Computed values

compound; symmetry; system; method; remark; result; experiment
La1 Mn1 O6 Sb1; P312, No. 149; biaxial ε_∥ = -2%, (10-10) plane; B3PW91; -; net magnetic moment μ 0.33 Bohr magnetons per atom; -
ZrV3; Fm-3m; -; DFT (LDA); -; cell volume per atom 14.5 A^3/atom; -
Mg2InGa; P4/mmm; -; DFT-r2SCAN; -; "unscreened Drude plasma frequency ħω_p 9.51 eV; minimum Drude plasma frequency over polarization directions 9.03 eV; lowest-energy plasmon 12.25 eV; −Re(ε)/Im(ε) at a wavelength of 633 nm 0.38; percentage of solar radiation absorbed by an opaque slab 17 %; T_lum (film thickness 10 nm) 13 %"; -
Bi2 Pd1 Pt2; R-3m, No. 166; -; HISS; -; bulk modulus B 122 GPa; -
K2NaMnF6; I4/mmm; -; r2SCAN + spin-orbit coupling; -; orbital moment per Mn atom (M ∥ c) -0.027 μB; -
Dy1 Ho4 Sm3; Pmn2_1, No. 31; -; DFT-r2SCAN; -; "total magnetization excluding 4f moments 4.62 μB per formula unit; non-4f contribution to the magnetisation 0.20 T; percent spin polarization at the Fermi level excluding 4f moments 7"; -
Ce1 Cl1 Mo1 O4; Pc, No. 7; -; r2SCAN+U; -; "O 2p orbital occupancy per atom 4.7; centroid of the occupied O 2p PDOS (E_VBM = 0) -4.39 eV; Cl 3p orbital occupancy per atom 5.5; centroid of the occupied Cl 3p PDOS (E_VBM = 0) -3.05 eV"; -
Pb3 Ti5; Cmcm, No. 63; -; PBEsol+DMFT at 600 K with a fixed double counting, paramagnetic; -; "charge gap of the paramagnetic DMFT solution 0.0 eV; DMFT mass renormalization 1.39; γ_DMFT per f.u. 32.4 mJ/(mol K²); largest equal-time local moment along one axis in DMFT 1.72 μB; largest long-lived local moment along one axis in paramagnetic DMFT 0.37 μB"; -
Be1 O4 Pb1 Si1; Cm, No. 8; -; r2SCAN shifted to the HSE06 gap + spin-orbit coupling; -; "long-wavelength limit of the optical refractive index n_∞ 1.90; high-frequency dielectric constant ε_∞ 3.61; real part of the complex refractive index at 589 nm 1.94; birefringence Δn at long wavelengths 0.038; birefringence value (Δn) at λ = 589 nm 0.047; Abbe number V_d 29"; -
double perovskite LiSm2OsO6; -; -; DFT-HSE06; 4f levels left out; computed bandgap 2.42 eV; -
Ba1 Ga2 Se4; Cccm, No. 66; -; DFT-r2SCAN; -; "fixed-lattice el-ph contribution to dE_g/dT at 300 K -0.54 meV/K; explicit (electron-phonon) part of the zero-point shift of E_g -101 meV; phonon-induced band gap shift at 300 K (fixed lattice, including zero-point motion) -216 meV"; -
rhombohedral BaTiO3; R3m, No. 160; biaxial ε_∥ = +2%, (10-10) plane; DFT-r2SCAN; -; "lowest zone-center optical phonon frequency (negative if imaginary) 156.0 cm-1; orientation-averaged phonon thermal conductivity at 300 K 6.213 W/(m·K); κ_L (⊥ c, 300 K) 6.540 W/(m·K); κ_L,c(300 K) 5.559 W/(m·K); isotopically pure lattice thermal conductivity κ_pure at 300 K, averaged over x, y and z 6.237 W/(m·K)"; unstrained BaTiO3 (P4mm): thermal conductivity 6.2 W/(m K) (300 K), thermal conductivity 4.2 W/(m K) (single crystal, in the basal plane, 295 K, scanning thermal microscopy), thermal conductivity 2.7 W/(m K) (single crystal, along c, 295 K, scanning thermal microscopy)
Bi2Sn4Se7; C2/m; electrons; r2SCAN + spin-orbit coupling; The undoped crystal's own electrons and holes change the coefficient by 10 μV/K or more up to 10²⁰ per cm³ at 300 K, up to 10²⁰ at 600 K and up to 10²¹ at 900 K, and the second set's often at heavier doping and lower temperature too. Those values hang on the overlap, and on giving electrons and holes the same relaxation time. r2SCAN can close a real gap. HSE06 gives these bands no gap; "thermoelectric power (TEP) at 300 K with doping of 1e+18 per cubic centimetre -57 μV/K; thermoelectric power (TEP) at 300 K with doping of 1e+19 per cubic centimetre -66 μV/K; thermoelectric power (TEP) at 300 K with doping of 1e+20 per cubic centimetre -96 μV/K; thermoelectric power (TEP) at 300 K with doping of 1e+21 per cubic centimetre -12 μV/K"; -
TiCu3Ga; Cmcm; -; DFT-r2SCAN; -; formation energy from the elements -0.19 eV per atom; -
monoclinic HfO2; -; Ti-vacancy pair (TiHf–VHf); DFT-r2SCAN; "the host may rearrange around Ti_Hf–v_Hf(-1); the host may rearrange around Ti_Hf–v_Hf(-2); Ti_Hf–v_Hf can rearrange into a lower defect"; (1-/2-) defect level above the top of the valence band 1.17 eV; -
Fe1 Pt3 Sc4; P4/mmm, No. 123; -; DFT-r2SCAN; -; "magnetic polarization J 0.11 T; DOS spin polarization at E_F -24 %"; -
Fe1 Ni3 Rh2; C2/m, No. 12; -; DFT-r2SCAN; -; "shear modulus μ 85.3 GPa; Young's modulus 226 GPa; Poisson's ratio σ 0.33; theoretical density 9.97 g/cm³; K 216 GPa; universal anisotropy factor A_U 0.42"; -
Hf3 Pt2 Zr2; C2/m, No. 12; -; DFT-r2SCAN; -; "plasma frequency 2.77 eV; Fermi-surface rms average of v_F 2.91 ×10⁵ m/s; ρ_0 × λ 19.9 ×10⁻¹⁶ Ω m²; lowest Drude plasma frequency 2.23 eV; largest principal plasma frequency 3.37 eV; product of resistivity and electron mean free path along the most favourable axis 13.8 ×10⁻¹⁶ Ω m²"; -
CdAsP; I212121; holes; HSE06 + spin-orbit coupling; -; "thermoelectric power (TEP) at 300 K with doping of 1e+18 per cubic centimetre 512 μV/K; thermoelectric power (TEP) at 300 K with doping of 1e+19 per cubic centimetre 317 μV/K; thermoelectric power (TEP) at 300 K with doping of 1e+20 per cubic centimetre 141 μV/K; thermoelectric power (TEP) at 300 K with doping of 1e+21 per cubic centimetre 34 μV/K"; -
Ca1 Pd2 Sb1 Sn1; P4/nmm, No. 129; -; DFT-r2SCAN; -; cell volume per atom 22.2 A^3/atom; -
Br12 Mn3 Na1 Rb4; Im-3m, No. 229; -; r2SCAN+U+rVV10; -; "Rb 4p orbital occupancy per atom 6.0; band center ε_4p − E_F of occupied Rb states -9.94 eV; Mn 3d orbital occupancy per atom 5.2; band center ε_3d − E_F of occupied Mn states -3.88 eV; Br 4p orbital occupancy per atom 5.6; band center ε_4p − E_F of occupied Br states -1.99 eV"; -
Sr2Rh2Cd; Immm; -; DFT-r2SCAN; -; "Sr 4d partial density of states at the Fermi level per eV per Sr atom 0.26; Rh 4d partial density of states at the Fermi level per eV per Rh atom 0.85; Cd 4d partial density of states at the Fermi level per eV per Cd atom 0.025"; -
Nd1 Te2; P4/nmm, No. 129; -; r2SCAN+rVV10; -; "Bader partial charge averaged over Nd sites 1.73 e; Bader partial charge averaged over Te sites -0.86 e"; -
RbSnIO6; P6322; -; DFT-r2SCAN; signs depend on the cell's orientation; Pockels tensor component r41 (electronic part) 0.00 pm/V; -